Simulation summary

| Formula | Symmetry | System | Method | Remark | Result | experiment |
|---|---|---|---|---|---|---|
| Ba2In2O5 | I-42m | - | DFT (PBEsol) | - | average volume per atom 17.1 Å3/atom | Ba2In2O5 (Ima2): volume = 16.97 Å³/atom (diffraction) |
| Ga8Mn4Y | I4/mmm | - | r2SCAN meta-GGA | - | electronic density of states at the Fermi level N(E_F) 0.44 per eV per atom | - |
| ordered Hg0.5Cd0.5Se | P-4m2 | at 300 K | r²SCAN+rVV10 | - | median heat-carrier MFP 4.8 nm; median v_g of heat-carrying phonons 1.3 km/s; median lifetime of heat-carrying phonons 3.2 ps | - |
| Pd3Ca3Ge | Cmcm | - | r2SCAN meta-GGA | - | C_abs/V of a small sphere in water (400–700 nm) 30 μm²/μm³; C_abs/V of a small sphere in water (700–1350 nm) 5.9 μm²/μm³ | - |
| I41md NbP(001) on I4/mmm MoSi2(001) | - | - | r²SCAN+rVV10 | - | shortest nearest-neighbour distance across the interface 2.56 angstrom | - |
| GaAg2BTeSe3 | P1 | - | DFT (PBEsol) | doubtful | average electronic part of the relative permittivity 10.57; orientationally averaged refractive index in the long-wavelength limit 3.251 | - |
| CoPd6 | C2/m | - | EAM (force field) | without LO-TO splitting | highest optical phonon frequency at Γ 213 1/cm | - |
| CoSn(10-10) (P6/mmm) on top of AlGaAs2(001) (P-4m2) [zincblende (100)] | - | - | r²SCAN+rVV10 | this method failed a lab check: work of separation | work of interfacial separation 1.60 J/m^2 | - |
| AlCd2AgSe2S2 | Cm | - | r²SCAN+rVV10 | - | average volume per atom 24.5 Å3/atom | - |
| Ba5(BO3)3(CN) | C2221 | - | r2SCAN meta-GGA | signs depend on the cell's orientation | ionic contribution to the clamped EO tensor element r63 0.71 pm/V; ionic contribution to the clamped EO tensor element r52 0.40 pm/V; ionic contribution to the clamped EO tensor element r41 0.23 pm/V | - |
| C15H12N2O | P-1 | - | r²SCAN+rVV10 shifted to the HSE06 gap | - | refractive index at 589 nm in a direction 56° from the b axis 1.67; refractive index n for 589 nm light polarised at 33° to the c axis 1.96; 589 nm refractive index along an indicatrix axis inclined at 41° to a 2.08 | - |
| RbSbSeO6 | P312 | - | r2SCAN meta-GGA | - | absolute value of eQV_zz/h at the oxygen nucleus 8.90 MHz; highest pure quadrupole resonance frequency of oxygen 2.46 MHz | - |
| Li2CoI4 | I-42m | - | r²SCAN+U+rVV10 | - | hole effective mass in the ab plane 2.4 m0; hole eff. mass (c direction) 2.0 m0 | - |
| BiIrAs | P21/c | - | r2SCAN meta-GGA | - | average volume per atom 21.2 Å3/atom | - |
| Ga3Ru4W | R-3m | - | r2SCAN meta-GGA | - | unscreened plasma energy of the conduction electrons 3.48 eV; smallest principal value of unscreened ħω_p 2.92 eV; position of the lowest plasmon resonance 22.02 eV; solar absorptivity of the opaque material 48 %; luminous transmittance T_lum for a 10 nm thin film 16 %; hyperbolic window width 0.00 eV | - |
| BeP2 (beryllium diphosphide) | P21/c | - | r²SCAN + spin-orbit coupling | - | intrinsic conductivity normalised by the scattering time τ along the axis of highest σ at 600 K 0.00015 ×10¹⁸ per Ω m s; intrinsic conductivity normalised by the scattering time τ along the axis of highest σ at 900 K 0.014 ×10¹⁸ per Ω m s; intrinsic conductivity per relaxation time σ/τ at 600 K along the second most conductive axis 4.4e-05 ×10¹⁸ per Ω m s; intrinsic conductivity per relaxation time σ/τ at 900 K along the second most conductive axis 0.0036 ×10¹⁸ per Ω m s; σ/τ (no doping, third principal direction, T = 600 K) 1.4e-05 ×10¹⁸ per Ω m s; σ/τ (no doping, third principal direction, T = 900 K) 0.0013 ×10¹⁸ per Ω m s | - |